When tetragonal CaLa₄Y intermetallic [#123] is calculated with r2SCAN, the shortest La–La bond length is 3.67 Å, the shortest La–Y bond length is 3.73 Å and the shortest Ca–Ca bond length is 3.77 Å.

When hexagonal Nb₂Ni₃Cu intermetallic [#194] is calculated with r2SCAN, the saturation magnetization is 0.40 T and the Fermi-level spin polarization is 4 %.

When tetragonal MoPd₆Sn intermetallic [#123] is calculated with r2SCAN, the 4d-projected local density of states at the Fermi level per eV per molybdenum atom is 1.64, the 4d-projected local density of states at the Fermi level per eV per palladium atom is 0.30, the 5s-projected local density of states at the Fermi level per eV per tin atom is 0.029 and the 5p-projected local density of states at the Fermi level per eV per tin atom is 0.54.

When rhombohedral strontium calcium manganese oxide (Sr₄Ca₃MnO₈) [#166] is calculated with r2SCAN+U, the mean force-constant self-term for Sr is 145 N/m, the mean force-constant self-term for Ca is 136 N/m, the mean force-constant self-term for Mn is 64 N/m and the mean force-constant self-term for O is 104 N/m.

When free carriers (electrons) in rhombohedral ordered Mg₂Sn₀.₅Ge₀.₅ [#166] is calculated with HSE06 + SOC, the peak τ-scaled power factor σS²/τ at 300 K under the constraint abs(S) ≥ 100 μV K⁻¹ is 11 ×10¹⁰ W/(m K² s) and the peak τ-scaled power factor σS²/τ at 600 K under the constraint abs(S) ≥ 100 μV K⁻¹ is 62 ×10¹⁰ W/(m K² s).

We ran PET-OMat-S (machine-learned potential) on tetragonal strontium chromium carbide (SrCr₂C₂) [#139] and found that its lowest optical phonon frequency at Γ (imaginary shown as negative) is 29.43 1/cm.

We ran r2SCAN on Mg2C3 [Pnnm] (at 600 K) and found that its Λ_median of heat-carrying phonons is 25 nm, its median velocity of the phonons responsible for heat conduction is 4.3 km s⁻¹ and its median lifetime of heat-carrying phonons is 5.2 ps.

We ran r2SCAN+rVV10 on glassy Al–B–Si–O–N (19.4 at.% Al, 12.6 at.% B, 10.1 at.% Si, 37 at.% O and 20.8 at.% N) (remark: a learned potential made the glass) and found that its mass density is 2.698 g/cm³, its E is 132.836 GPa, its mean cation coordination number is 3.855, its average bond length is 1.701 Å and its formation energy per atom (E_form) is -2.226 eV/atom.

We ran r2SCAN+rVV10 on monoclinic SiO(SeO₃) [#4] and found that its ρ is 3.32 g/cm³, its E_hull (compound itself excluded from the hull) is 56 meV per atom and its crystal binding energy relative to isolated atoms is 4.97 eV/atom.

When C7H6N4S [P-1] (at 1.5 GPa) is calculated with r2SCAN+D3(BJ), the volume is 9.7 Å3/atom. When C7H6N4S (P-1) at ambient pressure is measured, the volume is 11.13 Å³/atom (100 K, diffraction).

When BeCd2Hg2Te5 [P1] is calculated with mBEEF, the volume is 32.0 Å3/atom.

When free carriers (electrons) in monoclinic CaHf(PO₄)₂ [#12] is calculated with r2SCAN + SOC, the thermoelectric power (TEP) at 600 K with doping of 1e+18 per cubic centimetre is -656 μV/K, the thermoelectric power (TEP) at 600 K with doping of 1e+19 per cubic centimetre is -459 μV/K, the thermoelectric power (TEP) at 600 K with doping of 1e+20 per cubic centimetre is -267 μV/K and the thermoelectric power (TEP) at 600 K with doping of 1e+21 per cubic centimetre is -111 μV/K.